Computed values

Formula  Space group  Case  Theory  Result  experimental value
CaF2-type Al₂Pt  -  uniaxially strained by -2.4% along [111]  SevenNet-l3i5 (machine-learned potential)  V/N 17.5 Å³/atom  unstrained Al2Pt (Fm-3m): volume 17.20 Å³/atom (diffraction)
KAgZrSeS2  P21/m  at 300 K  r2SCAN  intragrain lattice thermal conductivity along a for a grain size of 100 nm 0.49 W m-1 K-1; lattice thermal conductivity κ_L of an individual 100 nm crystallite along the b axis 1.4 W m-1 K-1; lattice thermal conductivity along the c axis within a single 100 nm grain 0.60 W m-1 K-1  -
CsI₆PuTl₂  P1, #1  -  r²SCAN+rVV10  first-neighbor distance r(Pu–I) 3.09 Å; first-neighbor distance r(Tl–I) 3.39 Å; first-neighbor distance r(Cs–I) 3.72 Å  -
HfRuTa₂  Immm, #71  -  r2SCAN  absorption cross section per unit volume of a small sphere in water from 400 to 700 nm 9.3 μm²/μm³; absorption cross section per unit volume of a small sphere in water from 700 to 1350 nm 3.9 μm²/μm³  -